Mo₅O₁₄Cl₂ (space group P2₁, no. 4); r2SCAN+rVV10; calculated density: 4.13 g/cc; formation energy ΔEcp relative to the most competing phases: 8 meV atom⁻¹; cohesion energy: 5.44 eV per atom
Hf5RuZn4 (space group P4/mmm); r²SCAN; electric field gradient Vzz at Ru: -3.43 ×10²¹ V/m²; EFG asymmetry parameter η at the Ru site: 0.00; magnitude of CQ(Ru): 38.2 MHz; highest nuclear quadrupole resonance frequency of ruthenium: 11.5 MHz
CsRbSbF₅ (space group Cmcm, no. 63); r2SCAN shifted to the HSE06 gap; photon energy hν at the 1 per micron onset of direct absorption: 6.24 eV; calculated optical absorption onset relative to Eg: 0.11 eV; photon energy hν at the 10 per micron onset of direct absorption: 6.35 eV; linear absorption coefficient (direct transitions, 589 nm): 0.00 per μm; maximum theoretical PV efficiency for a 0.5-micrometer-thick absorber (direct absorption only): 0.0 %
AgCu2MnS4 (space group I-42m); r²SCAN (remark: metallic, and in good metals electrons carry most of the heat); B/G ratio: 4.88; vl: 4.47 km s⁻¹; transverse speed of sound: 1.79 km s⁻¹; average elastic wave velocity vm: 2.03 km s⁻¹; characteristic Debye temperature Θ: 227 K; theoretical minimum κL: 0.63 W m-1 K-1
MnRhIr₂ (space group I4/mmm, no. 139); r2SCAN + spin-orbit coupling; μ_orb of Mn (spins ∥ a): 0.059 μ_B; μ_orb of Rh (spins ∥ a): -0.040 μ_B
Mg₄AgGa₂ (space group Cmmm, no. 65); r²SCAN; density of electronic states at εF: 0.30 per eV per atom
Ni2PdPt8 (space group C2/m); r²SCAN; electric field gradient Vzz at Ni: 4.45 ×10²¹ V/m²; EFG asymmetry parameter η at the Ni site: 0.35; magnitude of CQ(Ni): 17.4 MHz; highest nuclear quadrupole resonance frequency of nickel: 8.90 MHz; electric field gradient Vzz at Pd: 1.75 ×10²¹ V/m²; EFG asymmetry parameter η at the Pd site: 0.53
yttrium hafnate pyrochlore; r²SCAN; 11 component of the elastic stiffness tensor in Voigt notation: 331 GPa; 12 component of the elastic stiffness tensor in Voigt notation: 108 GPa; 44 component of the elastic stiffness tensor in Voigt notation: 97.8 GPa
V₅Ge (space group P4₂/mmc, no. 131); r2SCAN+rVV10 (remark: the magnetic order is undecided); net magnetic moment μ: 0.0 Bohr magnetons per atom
Mg₃InTe₄ (space group I4̄2m, no. 121); r2SCAN+rVV10; small-sphere absorption in water over the 400–700 nm range: 6.2 μm²/μm³; small-sphere absorption in water over the 700–1350 nm range: 1.6 μm²/μm³
BaAlGaB₂O₇ (space group R3, no. 146), +1.2% strain applied along the [112̄0] axis; HSE06+BSE; ground-state direct-exciton binding energy: 1.336 eV; energy of the first bright exciton: 4.793 eV; refractive index at λ = 589 nm from the Bethe–Salpeter equation: 1.672
LiBaSrCuO₄ (space group Pmmm, no. 47); optB88-vdW; LiSr₂CuO₄–LiBa₂CuO₄ mixing energy (P4/mmm endmembers as reference): 13.07 meV atom⁻¹
molybdenum dioxydifluoride (space group Pmc2₁, no. 26); r2SCAN and r2SCAN+rVV10 (remark: signs depend on the cell's orientation); electronic EO coefficient r33^el: 5.78 pm/V; electronic EO coefficient r13^el: 0.62 pm/V; electronic EO coefficient r23^el: -0.15 pm/V; electronic EO coefficient r51^el: 0.41 pm/V; electronic EO coefficient r42^el: -0.15 pm/V
SrCrF₆ (space group Fm3̄m, no. 225); PET-OMat-S (machine-learned potential); V/N: 20 Å³ per atom; vs measured: SrCrF6 (R-3m): volume = 12.52 Å³/atom (diffraction)
CrRuO4 (space group I41md); r2SCAN+U; B/G ratio: 2.49; vl: 7.65 km s⁻¹; transverse speed of sound: 3.92 km s⁻¹; average elastic wave velocity vm: 4.39 km s⁻¹; characteristic Debye temperature Θ: 601 K; theoretical minimum κL: 1.8 W m-1 K-1
Ca₂Au₃Sn₅ (space group Cmc2₁, no. 36); r²SCAN; ⟨V_Bader⟩(Ca): 14.7 Å³; ⟨V_Bader⟩(Au): 27.7 Å³; ⟨V_Bader⟩(Sn): 26.0 Å³
Nb₃Hf on a-HfO₂; r2SCAN with HSE06 band edges (remark: a learned potential made the glass; doubtful); p-type Schottky barrier: 4.17 eV
TmMoO₄F (space group P2₁/c, no. 14); r²SCAN (remark: 4f levels left out); ∂Eg/∂p: 4.4 meV/GPa; calculated ∂Eg/∂(ln V): -0.44 eV; calculated volume deformation potential of the minimum direct band gap: -0.36 eV; bulk modulus: 99.6 GPa
BaNb₂O₃(010) surface (space group Cmcm, no. 63); r²SCAN; work function: 2.0 eV
LaRhPdAs2 (space group P4/nmm); r²SCAN; interband ε2 at 0.5 eV: 52; interband ε2 at 0.75 eV: 29; interband ε2 at 1 eV: 24; interband ε2 at 1.25 eV: 22; interband ε2 at 1.5 eV: 18; interband ε2 at 2 eV: 9.3
Rb2Cs2ThO4 (space group C2/m); r2SCAN+D4 (remark: without LO-TO splitting); top zone-centre optical mode: 503 cm-1
hafnon (hafnium(IV) silicate), biaxially strained by +1% in the (001) plane; r²SCAN; ε(0): 12; vs measured: unstrained HfSiO4 (I41/amd): static permittivity = 9.71 (powder, LCR meter at 1 MHz)
SrHBr(001)/MoSe₂(0001); r2SCAN+rVV10; work of interfacial separation: 0.232 J/m²; d_min (film–substrate): 3.64 angstrom; interface dipole potential step ΔV: -0.0160 eV
YMnSi (space group P4/nmm, no. 129), fixed LaMnSi cell; rVV10; lowest q = 0 optical phonon frequency ν_opt (minus sign if imaginary): 103.2 cm-1